First-principles data

Within r2SCAN+rVV10, Sr3InO [C2/c, no. 15] is found to have a Re(ε) at 633 nm of -2.2 and an imaginary part of the dielectric function at 633 nm of 7.8.
the AlSb/AlxGa1−xSb (x = 0.6875) interface on Al0.5625Ga0.4375Sb(001) was studied in HSE06 with spin–orbit coupling, where its conduction band offset (Al0.6875Ga0.3125Sb relative to AlSb) equals 0.004 eV, its valence band offset (AlSb relative to Al0.6875Ga0.3125Sb) equals -0.142 eV, its theoretical Eg(AlSb) equals 1.505 eV and its theoretical Eg(Al0.6875Ga0.3125Sb) equals 1.366 eV.
Within r2SCAN+rVV10, GaTe [R3m] (at 300 K) is found to have an a-axis lattice thermal conductivity of 17 W/m·K, a b-direction phonon thermal conductivity kph of 17 W/m·K and a lattice thermal conductivity along the c axis of 1.5 W/m·K. In experiments on GaTe (C2/m), the thermal conductivity is 8 W/(m K) (single crystal, 300 K, laser flash).
Within r2SCAN meta-GGA, Ti8O2N3 [C2/m, no. 12] is found to have a maximum ρλ over the transport axes of 23.6 ×10⁻¹⁶ Ω m².
Within MACE-MPA-0 (machine-learned potential), Zr6ScGa2O3 [C2/m, no. 12] is found to have a Hill shear modulus of 36.15 GPa, an E_VRH of 99.38 GPa, a ν (Hill average) of 0.375, a longitudinal sound speed in the polycrystalline material of 5.293 km/s, a transverse sound velocity vt of the polycrystalline aggregate of 2.369 km/s and a Debye temperature from elastic wave velocities of 311.0 K.
Within r2SCAN meta-GGA, Li3B7O12 [P-1, no. 2] is found to have a ΔE_hull of 0.0 meV per atom, an E_coh per atom of 6.33 eV/atom and a ρ_calc of 2.32 g/cc.
Within HSE06 hybrid DFT, VBr3 [P-1] is found to have a theoretical band gap of the monolayer of 2.43 eV.
Within r2SCAN meta-GGA, KNiO2 [P-1, no. 2] is found to have a bulk modulus of 58 GPa.
Within r2SCAN meta-GGA, NiRh5Al6 [Immm, no. 71] is found to have a ΔHf of -1.1 eV/atom.
Within r2SCAN meta-GGA, CsRbGeO3 [C2/m, no. 12] is found to have an energy separation between the two highest valence bands of 0.00 eV.
Within r2SCAN+rVV10 with HSE06 band edges, S incorporated on the Se sublattice in BaAsSe3 [P21/c, no. 14] (Wyckoff position 4e (0.13, 0.19, 0.95), at the chemical potential limit most favorable to the defect) (remark: further charges may be stable) is found to have a formation energy for EF in the middle of the band gap of 0.00 eV.
Within AM05, sodium nitrite [Imm2, no. 44] is found to have an isotropic modulus of rigidity of 10.9 GPa, a Young's modulus (isotropic average) of 28.1 GPa, an isotropic Poisson's ratio of 0.285, a C11 of 26.1 GPa, a C12 of 13.5 GPa and a C13 of 10.5 GPa.
Within r2SCAN+U, Mg2NiO3 [P-3m1, no. 164] is found to have a vibrational contribution to the free energy at 50 K of 70 meV per atom, a vibrational contribution to the free energy at 100 K of 69 meV per atom, a vibrational contribution to the free energy at 200 K of 64 meV per atom, a vibrational contribution to the free energy at 298 K of 52 meV per atom, a vibrational contribution to the free energy at 600 K of -20 meV per atom and a vibrational contribution to the free energy at 1000 K of -172 meV per atom.
Ta4V3 [P6/mmm, no. 191] was studied in r2SCAN meta-GGA, where its DOS at EF with SOC equals 0.87 per eV per atom and its cohesive energy including spin-orbit coupling equals 6.33 eV/atom.
Within r2SCAN meta-GGA, SrCaMgAg [F-43m, no. 216] is found to have an absorption cross section per unit volume of a small sphere in water from 400 to 700 nm of 37 μm²/μm³ and an absorption cross section per unit volume of a small sphere in water from 700 to 1350 nm of 10 μm²/μm³.
LiNdTiO4 [P4/nmm, no. 129] was studied in r2SCAN meta-GGA, where its root-mean-square displacement of Li along one axis at 0 K equals 0.084 angstrom, its root-mean-square displacement of Nd along one axis at 0 K equals 0.032 angstrom, its root-mean-square displacement of Ti along one axis at 0 K equals 0.037 angstrom and its root-mean-square displacement of O along one axis at 0 K equals 0.058 angstrom.
Ca3Ir4Ge4 [I-43m] was studied in r2SCAN meta-GGA, where its Im ε_inter at ħω = 3 eV equals 8.8 and its Im ε_inter at ħω = 5 eV equals 8.5.
Within r2SCAN meta-GGA, a complex of C incorporated on the N sublattice and a vacant N site in sinoite (disilicon dinitride oxide) (remark: C_N–v_N(0) can rearrange into a lower defect; C_N–v_N can rearrange into a lower defect) is found to have a (0/1−) defect level above the top of the valence band of 3.20 eV.
Ba2Au4In3Ge [P-4m2] was studied in r2SCAN meta-GGA, where its Im ε_inter at ħω = 3 eV equals 5.9 and its Im ε_inter at ħω = 5 eV equals 6.3.
CsDySiS4 [P212121, no. 19] was studied in r2SCAN+rVV10, where its mean Bader atomic volume of cesium equals 38.0 Å3, its mean Bader atomic volume of dysprosium equals 15.8 Å3, its mean Bader atomic volume of silicon equals 5.3 Å3 and its mean Bader atomic volume of sulfur equals 31.2 Å3.
YCoAl2 [Cmcm] (+0.5% uniaxial strain along [100]) was studied in HSE06 hybrid DFT, where its wavenumber of the lowest-lying optical phonon at the Brillouin zone centre (negative if imaginary) equals 114.7 cm-1.
Within HSE06 with spin–orbit coupling, p-type conduction in SbSiTe3 [R-3, no. 148] is found to have a thermoelectric power at 600 K and a carrier density of 1e+18 cm⁻³ of 560 μV/K, a thermoelectric power at 600 K and a carrier density of 1e+19 cm⁻³ of 367 μV/K, a thermoelectric power at 600 K and a carrier density of 1e+20 cm⁻³ of 184 μV/K and a thermoelectric power at 600 K and a carrier density of 1e+21 cm⁻³ of 57 μV/K.
Within r2SCAN+rVV10 with HSE06 band edges, Li incorporated on the Hg sublattice in HgZnTe2 [P-4m2, no. 115] (at the defect's most favorable μ limit) is found to have a formation energy for EF in the middle of the band gap of 0.06 eV.
Within DFT (PBEsol), CaCo2Si2 [I4/mmm] (-2.4% biaxial strain in the (001) plane) is found to have a wavenumber of the lowest-lying optical phonon at the Brillouin zone centre (negative if imaginary) of 222.5 cm-1.
Within r2SCAN meta-GGA, Mn2Pd5Sn [Pbam] is found to have a bulk modulus of 150 GPa.
Within r2SCAN meta-GGA, La3TaPd12 [P4/mmm, no. 123] is found to have an orbital-resolved DOS at EF for La 5d (eV⁻¹ per La atom) of 0.17, an orbital-resolved DOS at EF for La 4f (eV⁻¹ per La atom) of 0.021, an orbital-resolved DOS at EF for Ta 5d (eV⁻¹ per Ta atom) of 0.44 and an orbital-resolved DOS at EF for Pd 4d (eV⁻¹ per Pd atom) of 0.035.
Within r2SCAN meta-GGA, double perovskite Ba2CaTeO6 (temperature: 600 K) is found to have a lattice contribution to the thermal conductivity of 1.6 W/m·K, an isotopically pure κph of 1.6 W/m·K, a κL at 100 nm grain size of 1.5 W/m·K, a phononic thermal diffusivity of 0.63 mm²/s, a heat capacity at constant volume (Cv) of 2.61 MJ/(m³ K) and a specific-heat-weighted anharmonic phonon linewidth in percent of frequency of 6.8.
Within r2SCAN+D3(BJ)-ATM, SrClBr [R-3m, no. 166] is found to have a relative permittivity εr (electronic contribution, averaged over directions) of 2.931, a polarization-averaged long-wavelength refractive index of 1.712 and a signed birefringence (nε − nω) of 0.000.
CsNaMnBr4 [P21/m, no. 11] was studied in r2SCAN+U+rVV10, where its CBM effective mass equals 0.44 mₑ.
Within r2SCAN+rVV10, PbGd2I2 [P-3m1] is found to have a CBM effective mass of 0.35 mₑ.
Ba2Te3O10 [C2/m] was studied in r2SCAN with spin–orbit coupling, where its valence-band spin splitting equals 0.00 meV, its valence-band spin-splitting coefficient α equals 0.00 eV Å, its spin splitting of the conduction band equals 0.00 meV and its SOC-induced spin-splitting parameter α (conduction band) equals 0.00 eV Å.
NaBa2TcN4 [Pmmn, no. 59] was studied in r2SCAN meta-GGA, where its magnitude of e²qQ/h at the Ba site equals 68.8 MHz, its position of the highest-frequency peak in the barium NQR spectrum equals 38.1 MHz, its electric field gradient (EFG) Vzz at technetium nuclei equals -5.91 ×10²¹ V/m², its asymmetry parameter of the electric field gradient at Tc equals 0.11, its magnitude of e²qQ/h at the Tc site equals 18.4 MHz and its position of the highest-frequency peak in the technetium NQR spectrum equals 3.07 MHz.